Calculated properties

At the PET-OMAD-S (machine-learned potential) level, rock-salt ZrN shows a bulk modulus B_0 of 240 GPa. Measurements on ZrN (Fm-3m) find a bulk modulus of 248 GPa.